Simulation summary

Q: What does r2SCAN meta-GGA give for orthorhombic CeNi₄Al (Cmmm, orthorhombic)?
A: The width of the photon-energy range with hyperbolic dispersion is 0.00 eV and the average interband dielectric loss factor ε″ over the 800–2500 nm band is 53.

Q: What does r2SCAN meta-GGA give for monoclinic Dy₂Rh₃Si₅ (C2/c, monoclinic)?
A: The imaginary part of the interband dielectric function at 3 eV is 13 and the imaginary part of the interband dielectric function at 5 eV is 11.

Task: estimate the r²SCAN+rVV10 result for monoclinic NiPtS₄ (P2/m, monoclinic).
Answer: nickel phonon band centre 258 cm-1, platinum phonon band centre 152 cm-1 and sulfur phonon band centre 283 cm-1

Q: What does r²SCAN+rVV10 shifted to the HSE06 gap give for monoclinic TlRuH₂F₈ (C2/m, monoclinic)?
A: The calculated absorption onset relative to the band gap is 0.11 eV, the direct absorption onset at α = 10 μm⁻¹ is 2.84 eV, the linear absorption coefficient (direct transitions, 589 nm) is 0.00 per μm and the ideal solar cell efficiency for a 0.5 μm thick absorber with direct absorption only is 6.9 %.

Task: estimate the r2SCAN meta-GGA result for thortveitite-type scandium pyrogermanate (+0.75% (100) biaxial strain).
Answer: lowest zone-center optical phonon frequency (negative if imaginary) 19.99 cm-1

Q: What does r²SCAN shifted to the HSE06 gap give for HgPtTeO6 (P-31c)?
A: The index of refraction at 589 nm for light polarized perpendicular to the c-axis is 2.50 and the nc(589 nm) is 2.28.

Q: What does r2SCAN meta-GGA give for Ba3MgSb2O9 (P63/mmc)?
A: The cell volume per atom is 14 Å3/atom.
In the lab, it shows a volume of 14.21 Å³/atom (diffraction).

Q: What does DFT-LDA give for trigonal CsLiHgF₆ (P312, trigonal)?
A: The lowest zone-center optical phonon frequency (negative if imaginary) is 53.11 cm-1.

Q: What does r2SCAN meta-GGA give for monoclinic Pr₃AsS₅Cl₂ (Cc, monoclinic) (for T = 600 K)?
A: The κ_lat is 0.64 W/(m·K), the κ_lat without phonon-isotope scattering is 0.64 W/(m·K), the phonon thermal conductivity for a grain size of 100 nm is 0.57 W/(m·K), the phonon thermal diffusivity is 0.39 mm²/s, the CV/V is 1.65 MJ/(m³ K) and the heat-capacity-weighted anharmonic linewidth (% of frequency) is 5.9.

Task: estimate the HSE06+D3 result for tetragonal AgAlPo₂ (I4̄2d, tetragonal).
Answer: calculated minimum direct band gap 0.72 eV and mass per unit volume 7.14 g/cm3

Q: What does r2SCAN meta-GGA give for SnGePb4 (Cm)?
A: The mass per unit volume is 7.564 g/cm3, the avg. NN distance rNN is 2.785 Å, the lattice constant a is 15.71 Å, the unit-cell parameter b is 4.690 Å, the cell length c is 6.731 Å and the cell angle beta (conventional cell) is 115.4 deg.

Q: What does r²SCAN with HSE06 band edges give for Ge on Sb's site in AgSbF6 (Ia-3) (remark: further charges may be stable)?
A: The unpaired electron number in the q = 0 state is 1 and the unpaired electron number in the q = -1 state is 0.00.

Q: What does r²SCAN+U+rVV10 give for rhombohedral RbCo₂SbBr₈ (R3̄, rhombohedral)?
A: The distance to the convex hull is 70 meV atom⁻¹, the mass per unit volume is 4.28 g/cm3 and the formation energy per atom including spin-orbit coupling is -0.839 eV per atom.

Task: estimate the B1WC result for orthorhombic Ga₆PAs₅ (C222, orthorhombic).
Answer: calculated band gap 1.4 eV

Q: What does HSE06 hybrid DFT give for N on Sn's site in Ba2Sn (Pnma)?
A: The (+1/0) donor level above the valence band is 0.21 eV and the (+1/0) donor level below the conduction band is 0.15 eV.

Q: What does PET-OMat-S (machine-learned potential) give for tetragonal Ba₄ZnAl (P4/mmm, tetragonal)?
A: The bulk modulus is 14 GPa.

Q: What does r2SCAN meta-GGA give for monoclinic LaFeC₂ (Cc, monoclinic)?
A: The bulk modulus is 137 GPa.

Task: estimate the r2SCAN meta-GGA result for cubic Mg₁₆TaAl₁₂ (I4̄3m, cubic).
Answer: formation energy 0.0 eV per atom

Q: What does r2SCAN meta-GGA give for a random mixed crystal of Fe₀.₂₅Ti₀.₇₅Pt₃ (Pm3̄m, cubic)?
A: The mean separation between nearest-neighbor iron and platinum atoms is 2.77 Å and the mean separation between nearest-neighbor titanium and platinum atoms is 2.76 Å.

Q: What does r2SCAN meta-GGA give for orthorhombic SrCaSi (Pnma, orthorhombic) (remark: without LO-TO splitting)?
A: The ω_max(Γ) is 246 cm-1.

Task: estimate the r2SCAN meta-GGA result for L21 YPd₂Sn.
Answer: R at λ = 450 nm 24 %, R at λ = 550 nm 55 %, R at λ = 633 nm 57 % and R at λ = 650 nm 58 %

Task: estimate the DFT (PBEsol) result for LaBiO2Se (P21/m) (+3% uniaxial strain along [001], other dimensions held).
Answer: lowest zone-center optical phonon frequency (negative if imaginary) 55.33 cm-1, ⟨ε∞⟩ 7.447 and directionally averaged long-wavelength refractive index 2.729

Task: estimate the HSE06 hybrid DFT result for the (111̄) surface plane of monoclinic Sn₂OF₅ (C2/m, monoclinic) (top layer F, then SnO, from the bulk band edges).
Answer: surface electron affinity 5.8 eV

Q: What does r²SCAN+rVV10 give for tetragonal CuAl₂(110) grown on hexagonal WSe₂(0001) (remark: this method failed a lab check: work of separation)?
A: The work of separation per unit area is 0.44 J m⁻².